Calculated properties

[PET-OMat, anharmonic (SCPH), at 300 K, on a structure that the potential relaxed and DFT didn't] thorium oxide telluride (ThOTe) [P4/nmm, No. 129], temperature: 300: mean atomic volume at room temperature by SCPH with a machine-learned force field (MLFF) = 22.21 Å³ per atom, SCPH vibrational entropy S_vib at room temperature (MLIP) = 102.9 J/(mol K); vs measured: volume = 21.47 Å³/atom (diffraction)
[r²SCAN+U, harmonic, at constant volume] BiMn₂O₆ [P-31m, No. 162]: harmonic lattice specific heat at T = 298 K at the r²SCAN+U level = 166.5 J/(mol K)
[GGA-PBEsol] CaNi₂Ge₂ [I4/mmm, No. 139]: minimum optical phonon frequency ω_min at the Γ point (imaginary modes negative) = 79.17 cm-1, average linear CTE at room temperature = 14.69 ppm/K, thermodynamic Grüneisen parameter γth at room temperature = 1.772, Cp (300 K) = 121.70 J/(mol K), entropy S at T = 298.15 K = 165.05 J/(mol K)
[PBEsol, harmonic] BaHo₂NiO₅ [Immm, No. 71]: vibrational entropy at 298 K (PBEsol) = 228.6 J/(mol K), PBEsol frequency of the softest cell-doubling mode (negative values denote imaginary modes) = 39 cm-1, PBEsol wavenumber of the highest mode at q = 0 with no LO-TO correction = 769 cm-1, PBEsol mean phonon frequency ⟨ω⟩ = 273 cm-1, phonon zero-point energy (ZPE) with the PBEsol functional = 50.8 meV/atom, top-to-bottom frequency ratio of the lowest-lying gap in the PBEsol phonon spectrum (1 when there is no gap) = 1.21
[PBEsol, harmonic, at constant volume] NaAgBi2S4 [C2]: isochoric heat capacity at T = 298 K from harmonic lattice dynamics (DFT-PBEsol) = 191.2 J/(mol K)
[GGA-PBEsol] rock salt sodium fluoride (NaF), at 1.5 GPa: average linear CTE at room temperature = 27.51 ppm/K, thermodynamic Grüneisen parameter γth at room temperature = 1.517, Cp (300 K) = 46.44 J/(mol K), entropy S at T = 298.15 K = 49.36 J/(mol K); vs measured: NaF (Fm-3m) at ambient pressure: linear thermal expansion coefficient = 36 10⁻⁶/K (293 K), heat capacity = 46.8 J/(mol K) (298 K); NaF (NaCl structure, Fm-3m) at ambient pressure: Grüneisen parameter = 1.51 (from thermal data); NaF (cubic, Fm-3m) at ambient pressure: standard entropy = 51.2 J/(mol K) (298 K)
[GGA-PBEsol] NaCl-type barium monoselenide (BaSe), at 3 GPa: thermodynamic Grüneisen parameter γth at room temperature = 1.256, Cp (300 K) = 49.28 J/(mol K), entropy S at T = 298.15 K = 87.16 J/(mol K); vs measured: BaSe (Fm-3m) at ambient pressure: standard entropy = 89.6 J/(mol K) (298 K)
[r²SCAN, harmonic, at constant volume] BaZn₇S₈ [P-4m2, No. 115]: r²SCAN-calculated harmonic lattice heat capacity Cv at 298 K = 363 J/(mol K)
[PBEsol+DMFT at 600 K] post-perovskite CaRhO₃, double counting: following, kelvin: 600: relative DMFT spectral weight of the magnetic ions at the poorer gap edge (taken as 0 for no gap or a gap set by a wide band) = 0.0 %, electronic heat capacity coefficient by DMFT = 20.0 mJ/(mol K²)
[GGA-PBEsol] B1 lithium chloride (LiCl), at 2.5 GPa: average linear CTE at room temperature = 29.57 ppm/K, thermodynamic Grüneisen parameter γth at room temperature = 1.667, Cp (300 K) = 46.94 J/(mol K), entropy S at T = 298.15 K = 52.54 J/(mol K); vs measured: LiCl (Fm-3m): linear thermal expansion coefficient = 44.8 10⁻⁶/K (crystallites supported on Dy2O3/MgO catalyst, from shift of d-values below melting, high-temperature XRD); LiCl (Fm-3m) at ambient pressure: Grüneisen parameter = 1.52 (298 K, thermal expansion), heat capacity = 47.99 J/(mol K) (298 K); LiCl (cubic, Fm-3m) at ambient pressure: standard entropy = 59.3 J/(mol K) (298 K)
[a learned potential, harmonic, at constant volume, on a structure that the potential relaxed and DFT didn't] zinc carbodiimide (ZnCN2) [C2/c, No. 15]: MLIP harmonic CV(298 K) = 65.6 J/(mol K)
[PBEsol, quasi-harmonic to first order, at constant pressure] YSc [Fd-3m, No. 227]: isobaric heat capacity Cp at room temperature (PBEsol) = 51.2 J/(mol K)